Calculated properties

When Mg6Pd2Bi in Immm is calculated with r2SCAN, the resistivity–mean free path product along the worst axis is 24.2 ×10⁻¹⁶ Ω m².
When Hg1 Mg5 O6 in P2/m is calculated with r2SCAN, the CBM effective mass is 0.35 m0.
When half-Heusler TiIrAs in F-43m is calculated with PBEsol, the computed band gap is 0.9 eV.
When Ge4 La1 Mn4 Y1 in P4/mmm is calculated with r2SCAN, the mean Bader basin volume V_Bader of La is 22.1 Å^3, the mean Bader basin volume V_Bader of Y is 16.4 Å^3, the mean Bader basin volume V_Bader of Mn is 14.4 Å^3 and the mean Bader basin volume V_Bader of Ge is 23.2 Å^3.
We ran r²SCAN+U on Cu1 F6 Mg2 in Cmce and found that its magnetic moment per atom is 0.1 μ_B/atom.
When Ca1 Mg1 Sn1 in P-62m (evaluated at temperature T = 600 K) is calculated with r2SCAN, the κph ∥ a is 1.6 W/mK, the phonon thermal conductivity along b is 1.6 W/mK and the lattice thermal conductivity along the c axis is 1.9 W/mK.
When O7 Tc2 Y2 in Fd-3m is calculated with HSE06, the computed lowest direct bandgap is 2.92 eV.
We ran r²SCAN+U on Mg1 O15 V6 in P1 and found that its transport spin polarization Pt is -3 %.
We ran r²SCAN+rVV10 on C3H8N4O2 in P21/c and found that its E above hull is 324 meV atom⁻¹, its cohesion energy is 4.14 eV/atom and its ρ is 1.55 g/cm^3.
When a gallium dopant on a zinc site (GaZn) in Ge1 Y1 Zn1 in P63/mmc (1 out of 12) is calculated with BEEF-vdW, the density of states N(E) averaged over approximately EF ± 0.4 eV is 0.276 states/eV per atom.
When Ni2Pt3Ga3 in P63/mcm is calculated with r2SCAN, the DOS at the Fermi level (SOC included) is 0.39 per eV per atom.
We ran HSE06 on α-Zr and found that its shear modulus (isotropic average) is 52.6 GPa, its isotropic modulus of elasticity E is 134 GPa, its isotropic Poisson ratio ν is 0.274, its C11 is 171 GPa, its C12 is 61.2 GPa and its C13 is 61.5 GPa. Experiment gives it a shear modulus of 37.5 GPa (298 K, ultrasonic sound velocities), a Young's modulus of 99.284 GPa, a Poisson's ratio of 0.33 (hcp, polycrystal, 97.6% purity, textured), a C11 of 143.4 GPa (hcp, single crystal, 298 K), a C12 of 73 GPa (hexagonal, single crystal, 298 K) and a C13 of 65.3 GPa (single crystal, 298 K).
When positive charge carriers (holes) in Ce1 O4 Si1 in I41/amd is calculated with r²SCAN with spin–orbit coupling, the Seebeck coefficient (1e+18 cm⁻³ doping, 300 K) is 753 uV/K, the Seebeck coefficient (1e+19 cm⁻³ doping, 300 K) is 555 uV/K, the Seebeck coefficient (1e+20 cm⁻³ doping, 300 K) is 356 uV/K and the Seebeck coefficient (1e+21 cm⁻³ doping, 300 K) is 161 uV/K.
When Ba1 O4 Sn1 Sr1 in Cmcm is calculated with r2SCAN (remark: doubtful), the hole effective mass mh* harmonically averaged over directions is 1.496 m0.
We ran r2SCAN on Nb3Al2C in P4132 and found that its dNN(Nb–C) is 2.22 Å and its first-neighbor distance r(Al–Al) is 2.62 Å.
When La1 Sr1 Zn4 in P6/mmm is calculated with r2SCAN, the resistivity–mean free path product along the worst axis is 22.1 ×10⁻¹⁶ Ω m².
When a vacancy on the nitrogen sublattice (VN) in Mg4 N4 Ti1 in P-1 (2i position, fractional coordinates 0.34, 0.32, 0.53) is calculated with HSE06, the E(+3/+2) - E_VBM is 0.38 eV, the E_CBM - E(+3/+2) is 2.40 eV, the E(+2/+1) - E_VBM is 1.17 eV, the E_CBM - E(+2/+1) is 1.62 eV, the E(+1/0) - E_VBM is 2.61 eV and the E_CBM - E(+1/0) is 0.18 eV.
We ran HSE06 with spin–orbit coupling on electrons in SbP3O9 in Cc and found that its Seebeck coefficient (1e+18 cm⁻³ doping, 300 K) is -586 uV/K, its Seebeck coefficient (1e+19 cm⁻³ doping, 300 K) is -389 uV/K, its Seebeck coefficient (1e+20 cm⁻³ doping, 300 K) is -205 uV/K and its Seebeck coefficient (1e+21 cm⁻³ doping, 300 K) is -73 uV/K.
We ran r2SCAN on Ag2 Te5 in R-3m and found that its rms Fermi velocity is 8.20 10⁵ m/s, its plasma energy along the a direction is 5.67 eV, its b-axis plasma frequency is 5.67 eV and its ħω_p,c is 6.86 eV.
We ran BEEF-vdW on Ba2 Nb2 O7 in C2/m and found that its frequency of the lowest Γ-point optical mode (negative values denote imaginary frequencies) is 54.35 cm^-1.
When Ge1 S2 in P21/c is calculated with r²SCAN+rVV10, the average volume per atom is 24 Å3/atom. In experiments on Ge1 S2 (I-42d), the volume is 22.88 Å³/atom (diffraction).
We ran r2SCAN on O4 Pr1 V1 in I41/amd (evaluated at temperature T = 300 K) and found that its frequency at which the normalised accumulated lattice thermal conductivity for 100 nm crystallites reaches 50% is 73 cm^-1 and its frequency at which the normalised accumulated lattice thermal conductivity for 100 nm crystallites reaches 90% is 181 cm^-1.
We ran r2SCAN on Ga4 Nb1 Ti5 in P4/mmm and found that its EFG tensor eigenvalue Vzz for Nb is 4.92 ×10²¹ V/m², its EFG asymmetry (Nb) is 0.00, its magnitude of e²qQ/h at the Nb site is 38.1 MHz and its highest ν_NQR(Nb) is 6.34 MHz.
When Ag1 O2 Yb1 in R-3m is calculated with r²SCAN shifted to the HSE06 gap, the direct absorption onset at α = 1 μm⁻¹ is 4.21 eV, the computed offset of the absorption onset above the band gap is 0.58 eV, the direct absorption onset at α = 10 μm⁻¹ is 4.27 eV, the α_dir(589 nm) is 0.00 per μm and the ideal solar cell efficiency for a 0.5 μm thick absorber with direct absorption only is 0.0 %.